Calculated properties

| Crystal | Symmetry | Case | Theory | Remark | Result | expt. |
|---|---|---|---|---|---|---|
| AsNa3Ni3O8 | P-1 | - | r2SCAN+U | - | computed band-gap energy 0.23 eV | - |
| SrLaCdIn | F-43m | - | PET-MAD-S 1.6 (machine-learned potential) | - | bulk modulus B 41 GPa | - |
| GeK2S3SeTh | Pm | - | PBEsol | without LO-TO splitting | highest phonon wavenumber at q = 0 (without LO–TO splitting) 285 cm⁻¹ | - |
| NaNbO2 | P63/mmc | - | the RPA on the volume (on PBEsol's orbitals) | - | RPA equilibrium volume 10.88 Å³/atom | volume 11.01 Å³/atom (diffraction) |
| As5CoFe4Li4 | P4/n | - | r2SCAN | - | mean atomic volume 16.4 Å³/atom | - |
| Ni3Se2Sn2 | R-3m | - | r2SCAN | - | formation enthalpy -0.26 eV atom⁻¹ | - |
| F6GaLiTl2 | P-3m1 | neutral Ga on the Tl site, supercell size: 30 atoms | r2SCAN | - | computed largest energy gap near the Fermi level 4.327 eV; computed E_LUMO − E_HOMO 4.327 eV | - |
| Ba5Bi2O2 | Cc | - | r2SCAN+rVV10 | - | formation enthalpy -1.94 eV atom⁻¹ | - |
| orthorhombic GeN2Zn | Pna21 | ε_[001] = +1%, uniaxial | HSE06 | - | computed band-gap energy 3.17 eV | unstrained GeN2Zn (Pna21): band gap 3.2 eV |
| Ti2GaO | P63/mmc | - | r2SCAN | - | elastic shear modulus 91 GPa; Young's modulus E 230 GPa | - |
| C8H17BrN2 | P21 | - | HSE06 | - | computed band-gap energy 6.09 eV | - |
| GaRh2SiY | P4/nmm | - | r2SCAN | - | elastic shear modulus 44.1 GPa; Young's modulus E 121 GPa; lateral contraction ratio ν 0.37; density 7.70 g/cc; bulk modulus B 156 GPa; universal elastic anisotropy index 0.63 | - |
| AsBrO | C2 | - | r2SCAN+rVV10 | - | elastic shear modulus 8.2 GPa; Young's modulus E 20.7 GPa; lateral contraction ratio ν 0.26; density 4.02 g/cc; bulk modulus B 13.0 GPa; universal elastic anisotropy index 4.1 | - |
| GaInO5Sr2 | Cmc21 | - | r2SCAN | without LO-TO splitting | highest phonon wavenumber at q = 0 (without LO–TO splitting) 659 cm⁻¹ | - |
| Ag3Au5Zr4 | I4mm | - | r2SCAN | - | density of states within about 0.4 eV of the Fermi energy 0.388 states/eV per atom | - |
| LaO8V2Y | I-4m2 | - | r2SCAN | - | max. Γ phonon freq. (computed cell) 907.1 cm⁻¹; ΔH_mix relative to LaVO4 (I41/amd) and YVO4 (I41/amd) 17.71 meV/atom | - |
| La3ScY2 | Cmmm | - | r2SCAN | - | partial DOS of La 5d states at EF per eV and La atom 1.17; partial DOS of La 4f states at EF per eV and La atom 0.13; partial DOS of Y 4d states at EF per eV and Y atom 1.08; partial DOS of Sc 3d states at EF per eV and Sc atom 0.99 | - |
| Se4SnZr | Imm2 | at T = 300 K | r2SCAN+rVV10 | - | median MFP of heat-carrying phonons 31 nm; median vg of heat-carrying phonons 1.9 km s⁻¹; median lifetime of the phonons responsible for heat conduction 14 ps | - |
| LuMn6Sn6 | P6/mmm | - | r2SCAN | metallic, and in good metals electrons carry most of the heat | Pugh's ratio B/G 1.31; longitudinal speed of sound 4.02 km s⁻¹; transverse elastic wave velocity vt 2.47 km s⁻¹; average sound speed v_avg 2.72 km s⁻¹; TD 304 K; κph,min 0.70 W/(m K) | - |
| WSnS2Te2 | C2 | - | PET-OMat-S (machine-learned potential) | - | lowest Γ-point phonon frequency excluding acoustic modes (imaginary reported as negative) 22.54 cm⁻¹ | - |
| NiSc | Cmcm | - | PBEsol | - | formation enthalpy -0.48 eV atom⁻¹ | NiSc (Pm-3m): formation enthalpy -89.3 kJ/mol (by direct synthesis calorimetry) |
| alpha-NaFeO2-type BiKSe2 | - | - | r2SCAN+rVV10 shifted to the HSE06 gap | - | computed absorption onset relative to the band gap 0.53 eV; photon energy at which the direct absorption coefficient reaches 10 μm⁻¹ 2.49 eV; linear absorption coefficient (direct transitions, 589 nm) 0.085 per μm; limiting efficiency of a 0.5-micrometre-thick solar cell based on the direct absorption spectrum 13.5 % | - |
| CuGaTe2(103)/AgGaSe2(103) stack | - | - | r2SCAN+rVV10 with HSE06 band edges | not checked against measurements | valence-band offset (film minus the substrate) 0.76 eV; conduction-band offset (film minus the substrate) 0.58 eV | - |
| LaBO3(100)/Sr2Si(001) stack | - | - | r2SCAN+rVV10 with HSE06 band edges | - | valence-band offset (film minus the substrate) -4.43 eV; conduction-band offset (film minus the substrate) 1.51 eV | - |
| Na6Ge2S7 | C2/c | electrons | HSE06+SOC | - | thermopower S with 1e+18 carriers/cm³ at room temperature -370 μV K⁻¹; thermopower S with 1e+19 carriers/cm³ at room temperature -183 μV K⁻¹ | - |
| B2DyIr3 | P6/mmm | n-type conduction | r2SCAN+SOC | The undoped crystal's own electrons and holes change the coefficient by 10 μV/K or more up to 10²¹ per cm³ at 300 K, up to 10²¹ at 600 K and up to 10²¹ at 900 K, and the second set's often at heavier doping and lower temperature too. Those values hang on the overlap, and on giving electrons and holes the same relaxation time. r2SCAN can close a real gap. In the DFT code and without spin-orbit coupling, HSE06 gives these bands no gap | thermopower S with 1e+18 carriers/cm³ at 600 K -21 μV K⁻¹; thermopower S with 1e+19 carriers/cm³ at 600 K -21 μV K⁻¹; thermopower S with 1e+20 carriers/cm³ at 600 K -21 μV K⁻¹; thermopower S with 1e+21 carriers/cm³ at 600 K -21 μV K⁻¹ | - |
| CrRh | Pmma | - | r2SCAN | - | partial DOS of Cr 3d states at EF per eV and Cr atom 0.82; partial DOS of Rh 4d states at EF per eV and Rh atom 0.67 | - |
| LiMg2Ni3 | P63/mmc | - | r2SCAN | - | mean atomic volume 13.2 Å³/atom | - |
| AgSrZn | P-6m2 | - | r2SCAN | - | main component Vzz of the EFG tensor at Zn 5.71 ×10²¹ V/m²; zinc electric field gradient (EFG) asymmetry parameter 0.00; absolute value of eQV_zz/h at the zinc nucleus 16.8 MHz; maximum zinc nuclear quadrupole resonance (NQR) frequency 5.05 MHz | - |
| AlMn4NbTi2 | P4/mmm | - | r2SCAN | - | density 6.39 g/cc; E_coh 4.18 eV atom⁻¹; Fermi-level density of states 0.84 per eV per atom | - |
| Ag2S2SeSn | Cmc21 | - | HSE06+SOC | - | carrier concentration n = p in the undoped material at 600 K 1.3e+15 per cm³; carrier concentration n = p in the undoped material at 900 K 7.8e+16 per cm³ | - |
| MnPd5Zn2 | I4/mmm | - | r2SCAN | - | nearest-neighbour bond length d(Pd–Zn) 2.59 angstrom; nearest-neighbour bond length d(Mn–Pd) 2.77 angstrom; Pd–Pd nearest-neighbor distance 2.77 angstrom | - |